First-principles data

With r2SCAN+rVV10, we obtain for tetragonal BaAl2Te4 (#125) (at 300 K) a cutoff frequency for 50% of the phonon heat transport of 33 cm-1 and a cutoff frequency for 90% of the phonon heat transport of 295 cm-1. With HSE06, we obtain for a cadmium dopant on a germanium site in tetragonal germanium diselenide (#122) (1 in 16) a calculated widest band gap in the vicinity of the Fermi level of 2.184 eV. When undoped GeSe2 (P21/c) is measured, the band gap is 2.74 eV (at an unstated temperature). With HSE06, we obtain for rhombohedral Rb4ScU3S8 (#166) a calculated band gap of 0.16 eV. Calculations on tetragonal BaCe2CuSe5 (#140) with r2SCAN+rVV10 yield a Vzz(Ba) of -2.31 ×10²¹ V/m², an EFG asymmetry parameter η at the Ba site of 0.01, a Ba NQCC (absolute value) of 13.2 MHz, a highest nuclear quadrupole resonance frequency of barium of 6.59 MHz, a Vzz(Cu) of -1.30 ×10²¹ V/m² and an EFG asymmetry parameter η at the Cu site of 0.08. Calculations on the (100) face of antiperovskite Ca3SnO with r2SCAN yield a r2SCAN molecular adsorption energy of NH3 of -0.85 eV. With r2SCAN, we obtain for crystalline Mo3Ta on amorphous HfSiO4 (remark: a learned potential made the glass; this method failed its lab check) an effective workfunction Φ_eff of 4.197 eV. With r2SCAN+rVV10, we obtain for the (102) face of tetragonal BaSeS2 (#113) an E_surf of 0.57 J m⁻². With r2SCAN, we obtain for tetragonal MnCo2ZnN (#123) an elastic stiffness constant C11 of 349 GPa, an elastic stiffness constant C12 of 120 GPa, an elastic stiffness constant C13 of 78.1 GPa, an elastic stiffness constant C33 of 355 GPa, an elastic stiffness constant C44 of 63.7 GPa and an elastic stiffness constant C66 of 75.0 GPa. Calculations on monoclinic ordered AuBSe1.5S0.5 (#5) with r2SCAN yield an average net Bader charge per Au atom of 0.12 e, an average net Bader charge per B atom of 0.95 e, an average net Bader charge per Se atom of -0.41 e and an average net Bader charge per S atom of -0.91 e. Calculations on orthorhombic CsInZnSe2 (#67) with HSE06 yield an E_f of -0.75 eV per atom. With r2SCAN, we obtain for trigonal HfZr2SiC4 (#156) (+1.5% biaxial strain in the (11-20) plane) a frequency of the lowest Γ-point optical mode (negative values denote imaginary frequencies) of 49.69 cm-1. With r2SCAN+rVV10, we obtain for monoclinic Cu2HgGeTe3S (#8) an interband imaginary permittivity ε″ at 0.5 eV of 4.1, an interband imaginary permittivity ε″ at 0.75 eV of 4.5, an interband imaginary permittivity ε″ at 1 eV of 5.9, an interband imaginary permittivity ε″ at 1.25 eV of 9.4, an interband imaginary permittivity ε″ at 1.5 eV of 11 and an interband imaginary permittivity ε″ at 2 eV of 7.8.